Simulation summary

GGA-PBE gives CsPt2Si2 [I4/mmm] a V/N of 25.6 Å³ per atom.
r²SCAN predicts that Os2VGa intermetallic [Fm-3m] has a V/N of 13.6 Å³ per atom.
r²SCAN predicts that LaSn intermetallic [Cmcm] has a V/N of 32.4 Å³ per atom.
GGA-PBE gives Rb2NiVCl6 [Fm-3m] a V/N of 24.4 Å³ per atom.
r²SCAN predicts that the chromium thorium rhenium nitride CrTh2ReN6 [Fm-3m] has a V/N of 11.7 Å³ per atom.
r²SCAN gives the sodium manganese selenide Na3MnSe4 [I-43m] a V/N of 24.2 Å³ per atom.
r²SCAN+U+rVV10 gives the cesium manganese palladium chloride Cs2MnPdCl6 [I4/mmm] a V/N of 26.9 Å³ per atom.
AM05 gives the yttrium gallium nitride YGaN2 [P-4m2] (pressure: 7.5 GPa) a V/N of 13.8 Å³ per atom.
vdW-DF-cx predicts that the hafnium platinum silicide HfPtSi [F-43m] has a V/N of 18.6 Å³ per atom. Measurements on HfPtSi (Pnma) find a volume of 15.91 Å³/atom (diffraction).
GGA-PBE gives TiS [P4/nmm] (remark: doubtful: it relaxed to a cell whose proportions differ from the given one's by over 8%) a V/N of 16.5 Å³ per atom. In the lab, TiS (R-3m) shows a volume of 14.86 Å³/atom (diffraction).
GGA-PBEsol predicts that Li3Au intermetallic [Fm-3m] (+3% [001] uniaxial strain) has a V/N of 15.0 Å³ per atom. In the lab, unstrained Li3Au (Fm-3m) shows a volume of 15.64 Å³/atom (diffraction).
HSE predicts that the zinc beryllium selenide ZnBeSe2 [I-42d] has a V/N of 20.0 Å³ per atom.